DFT results

r²SCAN predicts that cubic Th3Pd12Hg (No. 229) has a volumetric mass density of 12.66 g/cm3, an energy relative to the most stable decomposition products of -21 meV per atom, a crystal binding energy relative to isolated atoms of 5.03 eV per atom and a Fermi-level density of states of 0.15 per eV per atom.

r²SCAN gives monoclinic La3CuO6 (No. 10) (600 K) a phonon frequency below which 50% of the heat is carried of 57 cm⁻¹ and a phonon frequency below which 90% of the heat is carried of 312 cm⁻¹.

r²SCAN gives monoclinic Cs2AcNp3O12 (No. 12) a formation energy relative to the convex hull of 0.0 meV per atom, a crystal binding energy relative to isolated atoms of 5.87 eV per atom, a volumetric mass density of 6.82 g/cm3 and an energy of formation including the spin-orbit interaction of -3.027 eV per atom.

r2SCAN with HSE06 band edges predicts that the point defect Er_Zn in zinc aluminate spinel (remark: 4f levels left out) has a (+1/0) defect level above the top of the valence band of 5.92 eV and a (+1/0) defect level below the bottom of the conduction band of 0.07 eV.

r2SCAN with HSE06 band edges predicts that Sr/6H-SiC(0001) (remark: this method failed its lab check) has a Schottky barrier Φn of 1.04 eV and a Schottky barrier Φp of 1.87 eV.

r2SCAN+rVV10 gives monoclinic RePt3S8 (No. 12) a formation energy from the elements of -0.43 eV per atom.

In the lab, BaSr2Mn2Si4O14 (C2) shows a volume of 12.64 Å³/atom (diffraction). r²SCAN gives monoclinic BaSr2Mn2Si4O14 (No. 5) a mean atomic volume of 12.8 A^3/atom.

r²SCAN gives K3PuNb2O9 (P-3m1) a mean atomic volume of 13.6 A^3/atom.

r2SCAN+rVV10 gives P-43m Cu3TaS4(100) on I41/a SrWO4(001) a minimum distance across the interface d_min of 2.00 Å.

GGA-PBEsol gives orthorhombic SrYAgS2Se (No. 63) a mean atomic volume of 23.4 A^3/atom.

r²SCAN predicts that orthorhombic YNi5B2 (No. 71) has a plasma energy of 4.29 eV, a √⟨v_F²⟩ of 3.98 ×10⁵ m/s, a ρ0 × λ of 11.3 ×10⁻¹⁶ Ω m², a plasma frequency along the direction where it is lowest of 3.32 eV, a plasma frequency along the direction where it is highest of 5.03 eV and a product of bulk resistivity and mean free path (ρ0λ) along the optimal axis of 8.90 ×10⁻¹⁶ Ω m².

rVV10 predicts that PuAl3 (Pm-3m) (+4.5% biaxial strain in the (001) plane) (remark: doubtful: the result may have an error that comes from the set-up or the analysis) has a largest local spin magnetic moment μ_spin of 4.925 μB.

r²SCAN predicts that tetragonal europium hydride bromide (EuHBr) (No. 129) has a net spin moment of 2.33 μB/atom.

r2SCAN+SOC gives monoclinic SnSe5 (No. 12) (remark: The undoped crystal's own electrons and holes change the coefficient by 10 μV/K or more up to 10¹⁸ per cm³ at 600 K and up to 10¹⁹ at 900 K, and the second set's often at heavier doping and lower temperature too. Those values, of which some even have their sign reversed, hang on the gap, and on giving electrons and holes the same relaxation time. r2SCAN usually makes a gap too narrow. HSE06 gives these bands a gap of 0.76 eV) a Seebeck coefficient S of the undoped material at room temperature along the principal axis of lowest conductivity of -250 μV K⁻¹, a Seebeck coefficient S of the undoped material at 600 K along the principal axis of lowest conductivity of -92 μV K⁻¹ and a Seebeck coefficient S of the undoped material at 900 K along the principal axis of lowest conductivity of -43 μV K⁻¹.

r²SCAN predicts that orthorhombic La2Pd5Cu5 (No. 47) has a per-atom electron population of the occupied La(5d) states of 2.1, an occupied La 5d band center relative to the Fermi level of -3.03 eV, a per-atom electron population of the occupied La(4f) states of 0.2, an occupied La 4f band center relative to the Fermi level of -2.47 eV, a per-atom electron population of the occupied Pd(4d) states of 9.3 and an occupied Pd 4d band center relative to the Fermi level of -3.07 eV.

r2SCAN with HSE06 band edges gives the point defect Ba_i in NASICON-type BaZr4(PO4)6 (defect formation energy minimized over growth conditions) (remark: further charges may be stable) a formation energy E_f of the defect with charge +2 for a Fermi level at the top of the valence band of -7.61 eV and a formation energy E_f of the defect with charge +1 for a Fermi level at the top of the valence band of -2.10 eV.

r²SCAN gives Ta2Nb2C3 (C2/m) an incompressibility of 264 GPa.

r²SCAN predicts that tetragonal yttrium pyrogermanate has a maximum thickness-shear-mode (TSM) coupling coefficient k² of 0.0 %, a max. e31,f (clamped film) of 0.08 C m⁻² and a maximum thin-film energy harvesting figure of merit of 0.1 GPa.

r²SCAN predicts that cubic FeOsRhGe (No. 216) has a formation energy from the elements of -0.14 eV per atom.

r²SCAN predicts that orthorhombic Zr2AuO (No. 63) has a maximum ρλ over the transport axes of 26.4 ×10⁻¹⁶ Ω m².

r²SCAN gives monoclinic Mg8Rh2Pd (No. 12) a R at λ = 450 nm of 55 %, a R at λ = 550 nm of 54 %, a R at λ = 633 nm of 57 % and a R at λ = 650 nm of 58 %.

r²SCAN gives NZP-type cesium zirconium phosphate (remark: without LO-TO splitting) a highest phonon wavenumber at q = 0 (without LO–TO splitting) of 1217 cm⁻¹.

r2SCAN+SOC gives p-type transport in monoclinic Li3(TeO3)(OH) (No. 11) a peak relaxation-time-normalized power factor at room temperature of 8.8 ×10¹⁰ W/(m K² s), a peak relaxation-time-normalized power factor at 600 K of 20 ×10¹⁰ W/(m K² s) and a peak relaxation-time-normalized power factor at 900 K of 25 ×10¹⁰ W/(m K² s).

r2SCAN+rVV10 predicts that trigonal LiTlPuBr6 (No. 163) has a local magnetic moment on Pu of 4.03 μB and a local magnetic moment on Br of -0.04 μB.